Within HSE06, Li₃CoF₅ (space group P2₁) is found to have a computed energy gap of 5.09 eV. Within r²SCAN, Au₂Ga₂Sn (space group I4/mmm) is found to have an E_form of -0.08 eV atom⁻¹. the AgAl₃(010) surface (space group P2/c) (thickness t = 11.5 Å) was studied in GGA-PBE, where its electronic DOS in a window of about ±0.2 eV centered on the Fermi energy equals 0.379 states/eV per atom. B3N2Sb (space group P31m) was studied in rev-vdW-DF2, where its electron effective mass equals 0.31 m0. Sr2PtH6 (space group Fm-3m) was studied in r²SCAN, where its calculated density equals 5.56 g cm⁻³, its decomposition energy (negative if stable) equals 141 meV atom⁻¹, its atomisation energy per atom equals 3.12 eV atom⁻¹ and its density of states at the Fermi level equals 0.30 per eV per atom. Within r²SCAN, CaBiI (space group Cmcm) is found to have a transparency bandwidth above the lowest plasmon energy of 0.03 eV, a spectral width of the hyperbolic region of 2.05 eV, a chroma √(a*² + b*²) of 38, a L* colour parameter of 73, a colour coordinate a* of 10 and a CIELAB b* of 37. Within GGA-PBEsol, Sc₂InYN₄ (space group R-3m) is found to have a computed minimum direct band gap of 1.499 eV. Within r2SCAN+rVV10, Cs6OCl4 (space group R-3c) is found to have a calculated density of 3.86 g cm⁻³, a decomposition energy (negative if stable) of 7 meV atom⁻¹ and an atomisation energy per atom of 3.19 eV atom⁻¹. Within r²SCAN, Lu₂Mo₂Ni₁₅ (space group R-3m) is found to have a total magnetic moment per atom of 0.28 Bohr magnetons per atom. Cs₃Na₂Ni₂F₁₂ (space group Cm) was studied in r2SCAN+U, where its computed Eg^dir equals 1.18 eV. Within WC, Ag (space group Fm-3m) (-1% biaxial strain in the (001) plane) is found to have a cell volume per atom of 16.9 Å3/atom. In experiments on unstrained Ag (Fm-3m), the volume is 17.05 Å³/atom (293 K, diffraction). Within GGA-PBEsol, LaAuGe (space group P6₃mc) ((0001) biaxial strain, ε∥ = +1.5%, ε⊥ = 0) (remark: doubtful) is found to have an electronic DOS in a window of about ±0.2 eV centered on the Fermi energy of 0.139 states/eV per atom. Within GGA-PBEsol, TaWMo2 (space group F-43m) is found to have a ΘD (elastic) of 380.8 K. ordered TiTa₀.₅Nb₀.₅ (space group Fm-3m) was studied in GGA-PBE, where its cell volume per atom equals 17.5 Å3/atom. Within GGA-PBE, ordered Hg₀.₅Zn₀.₅Se₀.₅Te₀.₅ (space group Pmm2) is found to have a length of lattice vector a of 4.355 Å, a b-axis lattice constant of 4.409 Å, a lattice parameter c of 6.243 Å, a calculated density of 6.545 g cm⁻³, a mean nearest-neighbor separation of 2.621 Å and an average distance between Zn and its 4 nearest neighbours of 2.606 Å. Within GGA-PBE, SiB2O4F2 (space group I-42d) is found to have a computed Eg^dir of 6.58 eV. Within r²SCAN, BeBO2F (space group Pna21) is found to have an E_form of -2.91 eV atom⁻¹. Sr₂In (space group Pnma) was studied in r²SCAN, where its E_form equals -0.42 eV atom⁻¹. Sr5Mg6Hg4P10 (space group C2/m) was studied in r²SCAN, where its computed Eg^dir equals 1.23 eV. Within r²SCAN, SrBeSi (space group Imma) is found to have a largest site-resolved magnetic moment of 0.04 μB, a magnetisation μ0M of 0.04 T, a Fermi-level spin polarization magnitude of 24 % and an energy change from FM to the most stable non-FM ordering of 4.2 meV per magnetic atom. Within r²SCAN, Tb₂Rh₂CuBe (space group C2/m) (remark: 4f moments left out) is found to have a total magnetic moment per atom of 0.00 Bohr magnetons per atom. Within r2SCAN+U, CrO(OH) (space group Pnma) is found to have a modulus of elasticity in shear of 94 GPa and a Young's modulus E of 234 GPa. NaCaP (space group F-43m) was studied in GGA-PBE, where its calculated density equals 2.00 g cm⁻³ and its atomisation energy per atom equals 2.99 eV atom⁻¹. Within r²SCAN, Co₆H (space group R-3) is found to have a calculated density of 8.93 g cm⁻³, an atomisation energy per atom of 4.34 eV atom⁻¹ and a density of states at the Fermi level of 0.66 per eV per atom.